Simulation summary

formula & space group & case & theory & result & experimental value \\
\hline
K$_{2}$PdH$_{5}$ & P4/mmm & - & r2SCAN+rVV10 & V/N 15 A^3/atom & - \\
TiZr$_{2}$N$_{3}$ & P$\bar{3}$m1 & - & PBEsol & density of states within about 0.2 eV of the Fermi energy 0.339 states/eV per atom; ħω_p (directional average) 7.310 eV; Drude ħω_p (ab-plane component) 7.132 eV; unscreened plasma frequency along c 7.654 eV; (ρλ)_avg over directions 7.475 10⁻¹⁶ Ω m²; in-plane ρ$_{0}$ × λ (⊥ c) 7.627 10⁻¹⁶ Ω m² & - \\
BaCa$_{2}$ & I4/mmm & - & r2SCAN & density ρ 2.39 g/cc & - \\
MgZrF6 & Imma & - & r2SCAN & density ρ 2.43 g/cc; decomposition energy ΔE$_{d}$ (compound minus competing phases) 92 meV/atom; cohesive energy E$_{c}$ 5.46 eV/atom & - \\
SnB$_{2}$O$_{3}$F$_{2}$ & P31m & - & an optimally tuned hybrid (PBE-based) & tuned fraction of short-range exact exchange 48.8 %; ⟨r²⟩ − ⟨r⟩² of the Wannier function used for tuning 1.71 Å² & - \\
Sr4Ni2O3(PO4)2 & R-3m & - & r2SCAN & total magnetic moment per atom 0.0 μ_B/atom & - \\
alpha-Mg & - & - & PBEsol & lattice parameter along the a axis 3.175 Å; c-axis lattice parameter 5.153 Å; density ρ 1.794 g/cc; mean nearest-neighbor separation 3.162 Å; mean bond length at the Mg site for 12-fold coordination 3.169 Å & a = 3.21 Å (hex), density 1.74 g/cm³ (hex) \\
graphite (C) & P63/mmc & -1% biaxial strain in the (0001) plane & optB88-vdW & V/N 9 A^3/atom & unstrained C (P63/mmc): volume 8.82 Å³/atom (diffraction) \\
ordered GeTe$_{0.5}$Se$_{0.5}$ & Cm & - & r2SCAN & enthalpy of formation -0.1 eV/atom & - \\
Pt$_{8}$Bi$_{2}$Te & P4/mmm & P = 1.5 GPa & PBEsol & calculated band gap E$_{g}$ 0.0 eV & - \\
Cu5ScS4 & Pm & - & DD-r2SCANH with spin-orbit coupling & calculated band gap E$_{g}$ 1.4 eV & - \\
ZrV$_{2}$H$_{5}$ & R3 & - & r2SCAN & total magnetic moment per atom 0.0 μ_B/atom & - \\
In2NP & P3m1 & (11-20) surface, 3.8 Å film & PET-OMAD-S (machine-learned potential) & surface energy σ 0.5 J/m^2 & - \\
LiZn$_{2}$ & Fd$\bar{3}$m & - & r2SCAN & solar absorptance of a flat surface 24 %; plasmonic figure of merit −ε′/ε″ at 250 nm 1.57; reflectance (250 nm) 65 %; daylight transmittance at a film thickness of 10 nm 20 %; 250 nm reflectivity contrast between light polarizations 0 points & - \\
Zr$_{2}$Ni$_{3}$Si$_{4}$ & Cmce & - & PBE & enthalpy of formation -0.8 eV/atom & - \\
Te$_{4}$O$_{11}$F$_{2}$ & C2 & - & r2SCAN & density ρ 6.20 g/cc; decomposition energy ΔE$_{d}$ (compound minus competing phases) 37 meV/atom; cohesive energy E$_{c}$ 3.54 eV/atom & - \\
HfAl$_{2}$B$_{6}$ & P6/mmm & wavelength: 555, thickness: 10 & PBEsol & lowest principal plasma energy 5.47 eV; ω$_{p}$,mid/ω$_{p}$,max (principal values) 1; reflectance (555 nm) 46 %; plasmonic figure of merit −ε′/ε″ at 555 nm 0.16; L* 73; a* 11 & - \\
La$_{2}$O$_{2}$(SO$_{4}$) & I$\bar{4}$2m & element: O & r2SCAN, with a core hole & site-averaged oxygen 1s XPS binding energy calculated with a core hole 528.80 eV; ΔE$_{B}$ of O 1s (max − min over sites) 2.44 eV & - \\
KCo2Se2 & I4/mmm & - & r2SCAN & density ρ 5.39 g/cc; cohesive energy E$_{c}$ 3.53 eV/atom & - \\
Sr2SbI & R-3m & - & HSE06 & calculated minimum vertical gap between the valence and conduction bands 2.01 eV & - \\
RbZn4As3 & P4/mmm & - & r2SCAN & enthalpy of formation -0.4 eV/atom & - \\
EuTcH8 & I4mm & - & HSE06 & maximum local magnetic moment 6.80 Bohr magnetons; J$_{s}$ 0.73 T; ferromagnetic stabilization energy relative to the lowest competing magnetic order 13 meV per magnetic atom & - \\
Hf$_{7}$Os$_{4}$Ir$_{5}$Sn$_{4}$ & R3m & - & PBE & density ρ 15.36 g/cc; decomposition energy ΔE$_{d}$ (compound minus competing phases) 49 meV/atom; cohesive energy E$_{c}$ 7.00 eV/atom; electronic density of states at the Fermi level N(E$_{F}$) 0.44 per eV per atom & - \\
Na$_{2}$B$_{2}$F$_{7}$(BF$_{4}$) & C2 & - & PBE & density ρ 1.55 g/cc; cohesive energy E$_{c}$ 5.01 eV/atom & - \\